Simulation summary

## FeCo3Pt [No. 11]
r2SCAN meta-GGA results
atomic volume: 12 Å³ per atom

## C15 HoPt2
SCAN results
atomic volume: 18 Å³ per atom
measured: volume 18.23 Å³/atom (diffraction)

## SrBiSbO6 [No. 163]
r2SCAN meta-GGA results
atomic volume: 15 Å³ per atom

## ordered Sc0.25In0.5Al0.25N [No. 65], -2% uniaxial strain parallel to [001]
DFT (PBEsol) results
atomic volume: 11 Å³ per atom